Computed values

Q: What does r2SCAN0 give for Al₅MnEr₆O₁₈ (space group P-1)?
A: The volume is 10.0 Å³/atom.

Q: What does PET-MAD-S 1.6+D3(BJ) (machine-learned potential) give for PtRb₂ (space group Fm-3m)?
A: The volume is 38.5 Å³/atom.

Task: estimate the r²SCAN result for Ho₂TbNa₃S₆ (space group C2/m).
Answer: volume 22.5 Å³/atom

Q: What does r²SCAN give for Zn7GaAl4 (space group P-3m1)?
A: The volume is 15.2 Å³/atom.

Q: What does r²SCAN give for orthorhombic magnesium silicon nitride?
A: The volume is 10.6 Å³/atom.

Task: estimate the r²SCAN result for ThBa₂PoO₆ (space group R-3).
Answer: volume 17.7 Å³/atom

Task: estimate the LDA result for AlGa₂As₂Sb (space group P3m1).
Answer: volume 24.1 Å³/atom

Task: estimate the r²SCAN result for tetragonal molybdenum disilicide.
Answer: volume 13.4 Å³/atom
Measurements on it find a volume of 13.42 Å³/atom (diffraction).

Task: estimate the r2SCAN+U result for FeMnO₃ (space group C2/m).
Answer: volume 11.3 Å³/atom

Task: estimate the r²SCAN result for MnMgO₃ ilmenite.
Answer: volume 9.6 Å³/atom

Q: What does r2SCAN+rVV10 give for Sn₃As₄ (space group P-43m)?
A: The volume is 27.5 Å³/atom.

Q: What does PBEsol give for AgMoCa₂O₆ (space group C2/m)?
A: The volume is 12.8 Å³/atom.